Calculated properties

| crystal | space group | system | theory | remark | result | measured |
|---|---|---|---|---|---|---|
| Ba3V2O8 | R-3m | - | r2SCAN+U | - | atomic volume 15.9 A^3/atom | volume = 15.79 Å³/atom (diffraction) |
| CaMg2Cu4 | I4/mmm | - | r2SCAN meta-GGA | - | electric field gradient (EFG) V_zz at calcium nuclei -0.43 ×10²¹ V/m²; η_Q(Ca) 0.00; Ca NQCC (absolute value) 0.428 MHz; position of the highest-frequency peak in the calcium NQR spectrum 0.092 MHz; electric field gradient (EFG) V_zz at magnesium nuclei -0.07 ×10²¹ V/m²; η_Q(Mg) 0.00 | - |
| GdVO3 | P-1 | - | r2SCAN+U | - | O 2p orbital occupancy per atom 4.9; occupied O 2p band center relative to the valence band maximum -4.05 eV | - |
| SrMg2Au4Al | R-3m | - | r2SCAN meta-GGA | - | η_Q(Al) 0.00; Al NQCC (absolute value) 1.85 MHz; position of the highest-frequency peak in the aluminum NQR spectrum 0.554 MHz | - |
| InAlO3 | P6_3/mmc | Al_i | DD-RSH-CAM | further charges may be stable | (2+/3+) charge transition level above the VBM 3.79 eV; (2+/3+) charge transition level below the CBM 1.76 eV; (1+/2+) charge transition level above the VBM 4.12 eV; (1+/2+) charge transition level below the CBM 1.43 eV; (0/1+) charge transition level above the VBM 5.50 eV; (0/1+) charge transition level below the CBM 0.04 eV | - |
| Ga7SbSe20 | Cm | gap: HSE06, wavelength: 589, thickness: 500 | r2SCAN with independent particles and HSE06's gap | - | difference in optical absorption threshold between polarizations 0.20 eV; α at λ = 589 nm 5.80 per μm; theoretical maximum solar cell efficiency for a film 500 nm thick 22.6 %; high-frequency dielectric constant ε_∞ in the independent-particle approximation 10.72 | - |
| Ti5Ni4Zn | P4/mmm | - | r2SCAN meta-GGA | - | theoretical energy gap 0.00 eV | - |
| CeRhAs | Pnma | - | HSE06 hybrid DFT | - | theoretical energy gap 0.00 eV | - |
| niobium-tin(100)/potassium(100) stack | - | - | r2SCAN+rVV10 | - | work of separation per unit area 1.09 J/m2; smallest cross-interface atomic separation 3.49 Å; contact potential difference (CPD) 1.97 eV | - |
| CaScZn4 | Pmmm | - | r2SCAN meta-GGA | - | reflectivity for light of wavelength 450 nm 41 %; reflectivity for light of wavelength 550 nm 58 %; reflectivity for light of wavelength 633 nm 64 %; reflectivity for light of wavelength 650 nm 64 % | - |
| GaV4S8 | F-43m | - | r2SCAN meta-GGA | - | E_form -1.14 eV per atom | - |
| HfNi4Au | F-43m | - | r2SCAN meta-GGA | - | E_form -0.43 eV per atom | - |
| A15 Ti3Pd | - | - | r2SCAN meta-GGA | - | average spin moment per Ti atom including induced moments 0.56 μB | - |
| Y3PdPtAgIn3 | P-6 | - | r2SCAN meta-GGA | - | real part of the relative permittivity at 633 nm 0.00; imaginary permittivity ε″ at 633 nm 21 | - |
| Rb2NiPd2S4 | Fmmm | - | r2SCAN meta-GGA | - | energy above hull (E_hull) 0.0 meV atom⁻¹; atomization energy per atom 3.78 eV per atom; density 4.33 g/cm^3 | - |
| RbCsHgTe | F-43m | - | PET-OMat-S (machine-learned potential) | - | G_H 6.78 GPa; Young's modulus (Voigt–Reuss–Hill average) 16.85 GPa; C11 18.07 GPa; C12 7.38 GPa; C44 7.94 GPa; Poisson's ratio (Voigt–Reuss–Hill average) 0.243 | - |
| SrMg4Ag2 (001) surface | P4_2/mnm | film thickness 4.6 Å | HSE12s | doubtful: it includes the strain energy of another functional's geometry | specific surface energy 0.76 J/m2 | - |
| Nb2VMo | Fm-3m | neutral Mo_V, supercell of 32 atoms | DFT (PBEsol) | - | electronic DOS in a window of about ±0.4 eV centered on the Fermi energy 1.154 states/eV per atom | - |
| KMgCl3 | P4/mbm | - | r2SCAN meta-GGA | - | hole effective mass m_h* in the (001) plane 2.8 m0; hole mass parallel to the c-axis 1.0 m0 | - |
| C15H8BrNS2 | P-1 | - | r2SCAN+rVV10 | - | S 3p orbital occupancy per atom 3.8; occupied S 3p band center relative to the valence band maximum -4.21 eV; Br 4p orbital occupancy per atom 5.0; occupied Br 4p band center relative to the valence band maximum -3.12 eV | - |
| LiHgPO4 | I-4 | - | r2SCAN meta-GGA | - | E_form -1.92 eV per atom | - |
| Ca3BN3 | P63/m | - | r2SCAN meta-GGA | - | phonon contribution to the Helmholtz free energy (T = 50 K) 75 meV atom⁻¹; phonon contribution to the Helmholtz free energy (T = 100 K) 74 meV atom⁻¹; phonon contribution to the Helmholtz free energy (T = 200 K) 67 meV atom⁻¹; phonon contribution to the Helmholtz free energy (T = 298 K) 53 meV atom⁻¹; phonon contribution to the Helmholtz free energy (T = 600 K) -25 meV atom⁻¹; phonon contribution to the Helmholtz free energy (T = 1000 K) -182 meV atom⁻¹ | - |
| Li2AuSb | F-43m | - | r2SCAN meta-GGA | - | average atomic basin volume of lithium from Bader analysis 3.8 Å3; average atomic basin volume of gold from Bader analysis 30.3 Å3; average atomic basin volume of antimony from Bader analysis 32.5 Å3 | - |
| Cs3TlF4 | R3m | -1% (0001) biaxial strain | HSE06 hybrid DFT | - | minimum optical phonon frequency ω_min at the Γ point (imaginary modes negative) 37.16 cm-1 | - |
| NiZnAl4 | I4_1/amd | - | r2SCAN meta-GGA | - | current spin polarization (I_maj − I_min)/(I_maj + I_min) 0.00 %; min. plasma freq. over all directions 6.62 eV; max. eigenvalue of the ω_p tensor 7.03 eV; ρ_0λ 11.0 10⁻¹⁶ Ω m²; ρλ along the best axis 10.6 10⁻¹⁶ Ω m²; ρ_0λ along the worst transport axis 11.3 10⁻¹⁶ Ω m² | - |
| HfZrTc2 | Fm-3m | - | Eliashberg theory (on r2SCAN's linear response, with PBEsol's spin-orbit correction) | - | r2SCAN electronic specific heat coefficient γ, including any spin-orbit correction 10.37 mJ/(mol K²); anisotropic Eliashberg T_c (r2SCAN, with any spin-orbit correction) 0.3 K; electron-phonon mass enhancement parameter λ 0.39; isotropic Migdal–Eliashberg critical temperature 0.3 K; defect-free London length λ_L calculated with r2SCAN, including the spin-orbit correction if any 33 nm; ξ_0 (clean limit, r2SCAN + any SOC correction) 2238 nm | - |
| BaGe4O9 | P321 | electrons in the conduction band | HSE06 with spin–orbit coupling | - | Seebeck coefficient (1e+18 cm⁻³ doping, 900 K) -514 μV K⁻¹; Seebeck coefficient (1e+19 cm⁻³ doping, 900 K) -318 μV K⁻¹; Seebeck coefficient (1e+20 cm⁻³ doping, 900 K) -142 μV K⁻¹ | - |
| TaWB2 | Amm2 | - | r2SCAN meta-GGA | - | E_form -0.64 eV per atom | - |
| CuSc2Te2F4 | P2_1/c | - | r2SCAN+rVV10 | - | magnetic moment 0.00 Bohr magnetons per atom | - |
| Zr3NiIr2Ga3 | P-62m | - | r2SCAN meta-GGA | - | DOS at the Fermi level 0.37 per eV per atom | - |
| Sc2SeS2 | Immm | - | AMSET without the carriers' screening of phonons (r2SCAN's bands fitted to HSE06's, with spin-orbit coupling) | - | AMSET-calculated electron mobility μ_e at 600 K 19 cm² V⁻¹ s⁻¹; n-type PF_max at 600 K calculated with AMSET 16.2 μW/(cm K²); Seebeck coefficient calculated with AMSET at 600 K and an electron concentration of 10¹⁹ cm⁻³ -367 μV K⁻¹; maximum figure of merit zT under electron doping at 600 K using an assumed lattice thermal conductivity 0.48; AMSET electron mobility along the second-best axis at 600 K 14 cm² V⁻¹ s⁻¹; intrinsic electron–polar-phonon scattering rate at 600 K 167.8 per ps | - |
| Tl3Mg2PaSe6 | C2/m | - | r2SCAN+rVV10 | - | d_NN(Mg–Se) 2.77 Å; d_NN(Pa–Se) 2.78 Å; d_NN(Tl–Se) 3.27 Å | - |